Simulation summary

DFT (LDA) predicts that BaScAgS2Se (space group Cmcm, no. 63) (remark: doubtful: it includes the strain energy of another functional's geometry) has a ΔEf of -1.56 eV per atom.
r²SCAN+rVV10 predicts that clinocervantite (antimony dioxide) has a ΔEf of -1.57 eV per atom. Experiment gives Sb2O4 (phase not stated) a formation enthalpy of -213 kcal/mol (298 K).
r²SCAN+rVV10 gives Sn2S3Se (space group P-1) (remark: doubtful: it includes the strain energy of another functional's geometry) a ΔEf of -0.55 eV per atom.
DFT-HSE06 gives Ba2AuP (space group Fm-3m, no. 225) a ΔEf of -0.95 eV per atom.
DFT-r2SCAN gives Mg4Rh (space group Pbam, no. 55) a ΔEf of -0.19 eV per atom.
rVV10 gives a sheet of ZnTeMoO6 (space group P21212, no. 18) (1 layer) a ΔEf of -1.64 eV per atom.
DFT-r2SCAN gives MgAl2O4 (magnesium aluminium oxide) (space group Cmcm, no. 63) a ΔEf of -3.16 eV per atom. Experimentally, MgAl2O4 (spinel, Fd-3m) has a formation enthalpy of -552.8 kcal/mol (298 K).
r²SCAN+rVV10 predicts that K3GdAt6 (space group C2, no. 5) has a ΔEf of -1.39 eV per atom.
r²SCAN+rVV10 predicts that CsLiTcBr6 (space group P312) has a ΔEf of -1.16 eV per atom.
r²SCAN+rVV10 predicts that orthorhombic antiperovskite Ba3SiO has a ΔEf of -1.45 eV per atom.
PET-OMat-S (machine-learned potential) predicts that CaP2N4 (space group Cc, no. 9) has a ΔEf of -0.87 eV per atom.
DFT-r2SCAN gives Pd2AuNiSn4 (space group P-3m1) a ΔEf of -0.33 eV per atom.
DFT-r2SCAN gives Cs2PtCl2Br2 (space group Pmm2) a ΔEf of -1.54 eV per atom.
DFT (LDA) predicts that YAu2 (space group I4/mmm, no. 139) has a ΔEf of -0.90 eV per atom. In experiments on it, the formation enthalpy is -253.8 kJ/mol (high-temperature direct synthesis calorimetry).
DFT-r2SCAN predicts that YPaN2Te (space group I4mm, no. 107) has a ΔEf of -1.95 eV per atom.
DFT-PBEsol predicts that Sc3SiS2 (space group Immm) has a ΔEf of -1.61 eV per atom.
DFT-r2SCAN gives Pd8Te (space group I4/mmm) a ΔEf of -0.13 eV per atom.
DFT-r2SCAN predicts that MnInTiS3 (space group Cmcm) has a ΔEf of -1.08 eV per atom.
PET-OMat-S (machine-learned potential) predicts that Ge4SSe3 (space group Cmmm) has a ΔEf of -0.20 eV per atom.
DFT-r2SCAN predicts that KZn2Ge2 (space group I4/mmm) has a ΔEf of -0.13 eV per atom.
r²SCAN+U predicts that Mg6ZnVO8 (space group P4/mmm, no. 123) has a ΔEf of -2.74 eV per atom.
DFT-r2SCAN gives Mg2PdBi (space group Pmma, no. 51) a ΔEf of -0.38 eV per atom.
DFT-r2SCAN gives SrHfTiIr2 (space group I-4m2) a ΔEf of -0.75 eV per atom.
DFT-r2SCAN predicts that Mo2CrFe3 (space group R-3m, no. 166) has a ΔEf of 0.20 eV per atom.
HSEsol predicts that MgAl4Te7 (space group Imm2, no. 44) has a ΔEf of -0.60 eV per atom.
DFT-r2SCAN gives NaOsF6 (space group Fm-3m, no. 225) a ΔEf of -2.35 eV per atom.
DFT (LDA) predicts that BaHgSn (space group P-6m2, no. 187) has a ΔEf of -0.66 eV per atom.
r²SCAN+rVV10 predicts that a sheet of RhNi3Se8 (space group P-3m1, no. 164) (1 layer) has a ΔEf of -0.25 eV per atom.
DFT-PBEsol gives Tl2SnSTe2 (space group P3m1) a ΔEf of -0.23 eV per atom.
MS-B86bl gives GdInS2 (space group R-3m, no. 166) a ΔEf of -1.34 eV per atom.
PET-OMat-S (machine-learned potential) predicts that YCu4Ag (space group F-43m) has a ΔEf of -0.22 eV per atom.
DFT-r2SCAN gives TmNiO3 (space group Pnma) a ΔEf of -2.59 eV per atom.